Simulation summary

KCeAuS3 (Cmcm)
functional: HSE06
calculated minimum direct energy gap: 1.95 eV

Ba2B2O5 (P-1), at 300 K
functional: r2SCAN
median free path ℓ of the phonons that carry heat: 13 nm
median phonon group velocity (heat-carrying modes): 2.4 km s⁻¹
κ-weighted median phonon relaxation time: 5.9 ps

Rb2BiMoO4(PO4) (Ibca), at 300 K
functional: r2SCAN
median phonon group velocity (heat-carrying modes): 1.6 km s⁻¹

BiWO2 (P2/c)
functional: r2SCAN
ρ_calc: 11.00 g/cm³
DOS at the Fermi level: 0.50 per eV per atom

La2YMgN (P4/mmm)
functional: r²SCAN+rVV10
lightness in the CIE L*a*b* color space: 79
CIE a*: -1
b* coordinate in CIELAB colour space: 5
colour coordinate C* (CIELAB): 5

Ta4GaGeC2 (P-6m2)
functional: r2SCAN
Ta-5d N(EF) per eV per Ta atom: 0.47
Ga-4s N(EF) per eV per Ga atom: 0.031
Ga-4p N(EF) per eV per Ga atom: 0.15
Ge-4s N(EF) per eV per Ge atom: 0.030
Ge-4p N(EF) per eV per Ge atom: 0.33
C-2p N(EF) per eV per C atom: 0.083

MgBr2 (P-3m1)
functional: HSEsol
lattice parameter along the a axis: 3.820 Å
cell parameter along the c axis: 6.596 Å
measured: a = 3.81, c = 6.26 Å (powder X-ray diffraction)

Ba3CrN3 (10-10) (P63/m), Ba-terminated, with N beneath
functional: r2SCAN
surface energy σ: 0.7 J/m2

CaYRu4 (F-43m)
functional: r2SCAN
bare Drude plasma energy: 5.17 eV
energy of the lowest-lying plasmon: 10.11 eV
−ε1/ε2 at 633 nm: 0.73
solar absorptance at zero transmittance: 29 %
visible light transmittance of a 10 nm film: 16 %
mean imaginary dielectric constant ε₂ due to interband transitions at wavelengths of 800 to 2500 nm: 54

CuZn2 (Cmcm)
functional: r2SCAN
shear modulus μ: 50.7 GPa
modulus of elasticity: 133 GPa
Poisson's ratio: 0.32
ρ_calc: 8.34 g/cm³
bulk modulus of elasticity: 121 GPa
Ranganathan–Ostoja-Starzewski anisotropy index: 0.33
measured: CuZn2 (danbaite, cubic): density = 7.36 g/cm³ (calculated from cell, X-ray)

Sr2Zr7O16 (R-3)
functional: r2SCAN
bulk modulus B: 187 GPa

CsSi(P2O7)F (P21), sulfur substituting for fluorine (S_F), in the growth that favours it most
functional: r²SCAN with HSE06 band edges
remark: further charges may be stable
defect formation energy of the +3 charge state for EF at the valence band edge: -2.03 eV
defect formation energy of the +2 charge state for EF at the valence band edge: -0.85 eV
defect formation energy of the 0 charge state for EF at the valence band edge: 2.37 eV
defect formation energy of the -1 charge state for EF at the valence band edge: 6.23 eV

Mn2AlO6 (Pbcn)
functional: r2SCAN
shear modulus μ: 135 GPa
modulus of elasticity: 338 GPa

CuBiO2 (C2/m)
functional: PBEsol
lowest zone-center optical phonon frequency (negative if imaginary): 59.00 1/cm

Hf3S5Te (P31m), neutral F interstitial, 27-atom cell, from the pure elements
functional: SevenNet-l3i5 (machine-learned potential)
remark: doubtful: it includes the strain energy of another functional's geometry
defect formation enthalpy ΔHf: -2.3 eV

Ca6SSe3Te2 (C2/m)
functional: r2SCAN
calculated min. direct gap: 2.235 eV

Pm-3n Cr3Si(100) on Aea2 Si2CN4(100)
functional: r²SCAN+rVV10
remark: this method failed a lab check: work of separation
work of separation: 2.06 J/m2

La6Ge2Se3S (C2/m)
functional: r²SCAN+rVV10
real part of the dielectric function at 633 nm: 3.6
imaginary part of the relative permittivity at 633 nm: 7.0

Bi12TiO20 (I23)
functional: revPBE
formation energy from the elements: -1.2 eV/atom

Y2Ni3TiGe4 (P-4m2), palladium substituting for nickel (Pd_Ni) (8-fold site), 1 in 12
functional: vdW-DF2
remark: doubtful: it includes the strain energy of another functional's geometry
substitutional energy: -0.4 eV

LaRhBi2 (I4/mmm)
functional: r²SCAN+rVV10
magnetisation μ0M: 0.058 T
spin polarization P at the Fermi energy: 12 %

Rb2PdBr4 (P4/mmm)
functional: r²SCAN+rVV10
shortest Pd–Br distance: 2.46 Å
shortest Rb–Br distance: 3.47 Å

MgZr2Ga2 (P4/mbm)
functional: r2SCAN
ρ_calc: 5.96 g/cm³
energy above the convex hull of competing phases: 8 meV/atom
cohesive energy: 4.33 eV/atom
DOS at the Fermi level: 0.32 per eV per atom

TlDyTe2 (R-3m), at 300 K
functional: r²SCAN+rVV10
cubic anharmonic force as a percentage of the harmonic force at classical thermal displacements: 22
% of heat-carrying phonon scattering from 4ph processes: 17
Wigner coherence term as a percentage of total κL: 6

K2Te3 (Pnma), at 300 K
functional: r²SCAN+rVV10
cubic anharmonic force as a percentage of the harmonic force at classical thermal displacements: 28
% of heat-carrying phonon scattering from 4ph processes: 11
Wigner coherence term as a percentage of total κL: 20

NiFe2Se3 (Cmme)
functional: r²SCAN+rVV10
largest local moment: 3.01 Bohr magnetons
magnetisation μ0M: 0.10 T
unsigned degree of spin polarisation at EF: 95 %
energy gain of the FM state over the most stable alternative spin configuration: -122 meV per magnetic atom

HfZrTi2Ge2 (P21/m), 2 + 2 superlattice
functional: r2SCAN
average bond length from Hf to its 5 closest atoms: 2.783 Å
average bond length from Zr to its 5 closest atoms: 2.804 Å

PdCu2Ga8 (C2/m)
functional: r2SCAN
shortest Cu–Ga distance: 2.53 Å
Ga–Ga nearest-neighbor distance: 2.54 Å
shortest Pd–Ga distance: 2.55 Å

Pd4Ag3Sn (I4/mmm)
functional: r2SCAN
V/N: 16 Å3/atom

HfAgB (P-3m1)
functional: r2SCAN
electric field gradient (EFG) Vzz at boron nuclei: -0.14 ×10²¹ V/m²
boron electric field gradient (EFG) asymmetry parameter: 0.00
magnitude of e²qQ/h at the B site: 0.137 MHz
highest-frequency B NQR line: 0.068 MHz

Ca4GeAs (P4/mmm), on the lattice of Ca4SnAs
functional: LDA
calculated energy gap: 0.0 eV

Ga2C (I-4m2)
functional: r2SCAN
formation energy from the elements: 0.5 eV/atom